DFT results

Calculations on Ag2AuGeTe4 (I-42m, No. 121) with r2SCAN+rVV10 yield a shear modulus of 11.8 GPa, a Young's modulus of 32.9 GPa, a Poisson ratio of 0.40, a density of 6.85 g/cm³, a hydrostatic bulk modulus of 53.0 GPa and a universal anisotropy index of 1.1.
With r²SCAN, we obtain for a random substitutional alloy of HfN0.5C0.5 (Fm-3m, No. 225) a mean nearest neighbour distances (Hf–N) of 2.31 Å and a mean nearest neighbour distances (Hf–C) of 2.28 Å.
Calculations on a Ca4As2O(001)/MgTe(10-10) stack with r2SCAN+rVV10 yield a work of separation of 0.64 J/m², a shortest distance across of 2.60 Å and an interface dipole of -1.39 eV.
With PBEsol, we obtain for neutral B_{i} in AlBN2 (P-4m2, No. 115) (32-atom simulation cell, with respect to the elemental phases) a formation energy of 6.67 eV.
With r2SCAN+rVV10, we obtain for non-crystalline Sb24Te16Se39S21 a density of 4.847 g/cm³ and a mean bond length of 2.574 Å.
Calculations on C4S6 (P21/c, No. 14) with r2SCAN+rVV10 yield a formation energy of 0.32 eV/atom.
With r²SCAN, we obtain for Sr6ZrO8 (Fm-3m, No. 225) an elastic constant (C11) of 175 GPa, an elastic constant (C12) of 52.0 GPa and an elastic constant (C44) of 56.7 GPa.
With PBEsol, we obtain for rock salt CdTe (Fm-3m, No. 225) ((110) biaxial strain, ε = +1.5%) a density of states within about 0.2 eV of the Fermi level of 0.472 states/eV per atom, a mean Fermi velocity of 5.760 10⁵ m/s, an energy relative to the unstrained cell of 2.626 meV/atom and a mean in-plane stress, positive in tension of 1.143 GPa.
With HISS, we obtain for neutral V_{Sb} in In4P3Sb (R3m, No. 160) (32-atom supercell) (remark: doubtful) a net spin moment of the cell of 0.500 μB and a largest spin moment on one atom of 0.050 μB.
Calculations on HgS (Pnma, No. 62) with r2SCAN+rVV10 yield a shear modulus of 12 GPa and a Young's modulus of 31 GPa.
Calculations on Cd2Hg2ZnS5 (R3m) (+1.5% biaxial strain in the (0001) plane, other dimensions held) with r²SCAN yield a lowest optical phonon at the zone centre (negative if imaginary) of 20.80 cm⁻¹.
Calculations on NiAuF6 (R-3, No. 148) with r2SCAN+U yield a rms displacement at 298 K (Ni, c) of 0.084 Å, a rms displacement at 298 K (Ni, perpendicular to c) of 0.090 Å, a rms displacement at 298 K (Au, c) of 0.078 Å, a rms displacement at 298 K (Au, perpendicular to c) of 0.083 Å, a rms displacement at 298 K (F, c) of 0.121 Å and a rms displacement at 298 K (F, perpendicular to c) of 0.114 Å.
With MACE-MPA-0 (machine-learned potential), we obtain for Rb2KCu3P2 (R-3m) a formation energy of -0.28 eV/atom.
Calculations on NbPt2 (Immm, No. 71) with PET-MAD-S 1.6 (machine-learned potential) yield a volume of 15.9 Å³/atom. Experiment gives it a volume of 15.60 Å³/atom (diffraction).
With r2SCAN+U, we obtain for ZnCrAsO6 (P42nm) a mean spins with what they induce (Cr) of 1 μB.
With HSE06 + spin-orbit coupling, we obtain for the SiGe (Ge fraction 0.625)/GeSn (Sn fraction 0.125) heterojunction, pseudomorphic on Ge(001) a hole barrier from the first layer into the second of -0.474 eV and a calculated first layer's gap of 0.719 eV.